Task: estimate the r2SCAN result for NpZrN2Te (P21/m).
Answer: formation energy per atom -1.66 eV/atom

Task: estimate the r2SCAN result for MnGe4Se5 (I4).
Answer: formation energy per atom -0.29 eV/atom

Q: What does r2SCAN give for LaAg2In3 intermetallic (Immm)?
A: The formation energy per atom is -0.34 eV/atom.

Task: estimate the r2SCAN result for the yttrium silver fluoride YAgF4 (I41/amd).
Answer: formation energy per atom -3.34 eV/atom

Task: estimate the r²SCAN+U result for Li4MnAlO6 (C2).
Answer: formation energy per atom -2.32 eV/atom

Q: What does r²SCAN+SOC give for the hafnium zirconium molybdenum nitride HfZrMoN3 (P-6m2)?
A: The formation energy per atom is -1.24 eV/atom.

Q: What does SevenNet-l3i5 (machine-learned potential) give for MnRu5Sn6 intermetallic (C2/m)?
A: The formation energy per atom is -0.13 eV/atom.

Q: What does r²SCAN+rVV10 give for Cs2OsBr2Cl4 (I4/mmm)?
A: The formation energy per atom is -1.42 eV/atom.

Task: estimate the r2SCAN result for Pd4Au3Bi2 intermetallic (C2/m).
Answer: formation energy per atom -0.14 eV/atom

Q: What does r2SCAN give for Rb2TeBr5Cl (I4)?
A: The formation energy per atom is -1.34 eV/atom.

Task: estimate the r2SCAN result for Na2Au2Zn intermetallic (Immm).
Answer: formation energy per atom -0.33 eV/atom

Task: estimate the MS0 result for HgGaAlSe3Te (P1).
Answer: formation energy per atom -0.58 eV/atom

Task: estimate the r2SCAN result for CaLa3Pd4 (Im-3m).
Answer: formation energy per atom -0.77 eV/atom

Task: estimate the HSE06 result for monoclinic Sr2CdWO6.
Answer: formation energy per atom -2.42 eV/atom

Task: estimate the r2SCAN result for the bismuth gallium oxide Bi12GaO20 (I23).
Answer: formation energy per atom -1.31 eV/atom

Q: What does optB88-vdW give for Sr2PdPtH8 (C2/m)?
A: The formation energy per atom is -0.49 eV/atom.

Task: estimate the r²SCAN+rVV10 result for TlSmTe2 (R-3m).
Answer: formation energy per atom -1.25 eV/atom

Task: estimate the r2SCAN result for the titanium gallium carbide Ti6Ga2C (P4/mmm).
Answer: formation energy per atom -0.54 eV/atom

Q: What does r2SCAN give for Ba2CrO5 (I4mm)?
A: The formation energy per atom is -2.53 eV/atom.

Q: What does r²SCAN+rVV10 give for the yttrium tin selenide Y3SnSe2 (C2/c)?
A: The formation energy per atom is -1.71 eV/atom.

Experimentally, ScAu2 (I4/mmm) has a formation enthalpy of -250.2 kJ/mol (high-temperature direct synthesis calorimetry).
Task: estimate the r2SCAN result for ScAu2 (I4/mmm).
Answer: formation energy per atom -0.87 eV/atom

Task: estimate the r²SCAN-L result for Ge3SSe3Te2 (P3m1) (remark: doubtful: it includes the strain energy of another functional's geometry).
Answer: formation energy per atom -0.04 eV/atom

Task: estimate the r2SCAN result for Li4La3Pt4 intermetallic (Immm).
Answer: formation energy per atom -0.84 eV/atom

Task: estimate the r2SCAN result for the lanthanum tin oxide La3SnO6 (R-3).
Answer: formation energy per atom -3.13 eV/atom

Q: What does r2SCAN give for the tantalum manganese silicide TaMnSi2 (Cmmm)?
A: The formation energy per atom is -0.46 eV/atom.

In the lab, Cu3Au (Pm-3m) shows a formation enthalpy of -29 kJ/mol, or -0.074 eV/atom (320 K).
Task: estimate the OFR2 result for L12 Cu3Au (Pm-3m).
Answer: formation energy per atom -0.04 eV/atom

Q: What does r²SCAN+rVV10 give for C13H22O4 (P-1)?
A: The formation energy per atom is -0.31 eV/atom.

Q: What does PBEsol give for Sr2LiAgIn4Sn2 (Aem2) ((2,2) superlattice)?
A: The formation energy per atom is -0.42 eV/atom.

Task: estimate the r²SCAN+rVV10 result for TlBaSCl (R3m).
Answer: formation energy per atom -1.82 eV/atom

Task: estimate the r2SCAN result for La3ScIn12 intermetallic (P4/mmm).
Answer: formation energy per atom -0.54 eV/atom

Task: estimate the r²SCAN+U result for the sodium iron chromium fluoride NaFeCrF6 (P321).
Answer: formation energy per atom -2.90 eV/atom

Task: estimate the r²SCAN+rVV10 result for CsAuTe (Pmma).
Answer: formation energy per atom -0.80 eV/atom